tetragonal LiNaS in No. 129, conduction electrons by HSE06 + spin-orbit coupling -> Seebeck coefficient S at T = 600 K and doping concentration 1e+18 cm⁻³ -439 μV K⁻¹, Seebeck coefficient S at T = 600 K and doping concentration 1e+19 cm⁻³ -246 μV K⁻¹, Seebeck coefficient S at T = 600 K and doping concentration 1e+20 cm⁻³ -89 μV K⁻¹
trigonal BiFrKNa in No. 164 by r²SCAN+rVV10 -> formation energy relative to the convex hull 11 meV per atom, ρ 4.67 g/cm^3, formation enthalpy with spin-orbit coupling -0.500 eV per atom, DOS at E_F with SOC 0.012 per eV per atom
monoclinic RhSbSr (100) surface in No. 14, terminated by Sr over Sb by r²SCAN+rVV10 -> Δz of surface Sr (positive away from the slab center) -0.07 Å
SnO₂(110) (rutile type)–Ag(111) interface by r²SCAN+rVV10 (remark: this method failed a lab check: a work of adhesion's change between two substrates) -> W_sep 1.28 J m⁻², work of adhesion W_ad (at most 2γ_metal) 1.28 J m⁻², wetting angle θ 88 deg
Pm-3m YAg(110) on P4/mmm MnIr(110) by r²SCAN+rVV10 -> W_sep 3.39 J m⁻², minimum interfacial distance 2.57 Å, Φ(YAg) − Φ(MnIr) -1.48 eV
rhombohedral B₂K₂O₆Sn in No. 166 by r2SCAN -> formation energy relative to the convex hull 5 meV per atom, cohesion energy 5.43 eV per atom, ρ 3.80 g/cm^3, formation enthalpy with spin-orbit coupling -2.297 eV per atom
cubic aluminium niobate in No. 216 by PBEsol -> lowest Γ-point phonon frequency excluding acoustic modes (imaginary reported as negative) 50.80 cm^-1, mean high-frequency relative permittivity 2.318, direction-averaged n(0) 1.523, linear birefringence (e-ray index minus o-ray index) 0.000
monoclinic B₂Pd₈Sb in No. 12 by r2SCAN -> ΔE_f -0.2 eV per atom
rhombohedral indium(II) telluride in No. 160, (0001)-plane biaxial strain: -4.5%, cell clamped out of plane by optB86b-vdW -> computed band-gap energy 0.5 eV; vs observed: unstrained InTe (I4/mcm): band gap 0.22 eV (polycrystal, optical absorption)
monoclinic Br₂CaCdO₂Pb in No. 8 by r2SCAN (remark: without LO-TO splitting) -> top zone-centre optical mode 503 cm^-1
rhombohedral AsCsPb in No. 160 by r²SCAN+rVV10 -> formation energy relative to the convex hull 17 meV per atom, cohesion energy 2.79 eV per atom, ρ 6.22 g/cm^3, formation enthalpy with spin-orbit coupling -0.463 eV per atom
tetragonal Mn₉O₁₆Zn₃ in No. 115, absolute temperature 300 K by r²SCAN+U -> median free path of the heat carriers 99 nm, median phonon group velocity (heat-carrying modes) 3.3 km/s, median lifetime of heat-carrying phonons 23 ps